First-principles data

| crystal | space group | case | functional | result | measured |
|---|---|---|---|---|---|
| AuCa₈In₂ | C2/m | - | r2SCAN | electric field gradient V_zz at In -8.71 ×10²¹ V/m²; In quadrupolar asymmetry parameter η_Q 0.44; In quadrupolar coupling constant C_Q (absolute value) 163 MHz; maximum indium nuclear quadrupole resonance (NQR) frequency 26.7 MHz | - |
| AuClCsF₂(100) surface | C2/m | 9.4 Å film | HSEsol | CBM depth below vacuum 4.4 eV | - |
| tetragonal iron chromite | - | - | GW (G0W0@r²SCAN) | calculated direct band gap 1.63 eV; calculated E_gap with SO coupling 1.62 eV; energy separation between the spin-up and spin-down valence band maxima 2.17 eV; separation of the spin-resolved conduction band edges E_c↑ and E_c↓ 0.00 eV; quasiparticle renormalization factor Z at the VBM 0.61; Z_CBM 0.72 | FeCr2O4 (Fddd): band gap = 2.5 eV (single crystal, 10 K, optical conductivity onset from reflectivity) |
| TaZn2Tl | P4/mmm | - | MGGAC | electronic DOS in a window of about ±0.4 eV centered on the Fermi energy 0.258 states/eV per atom | - |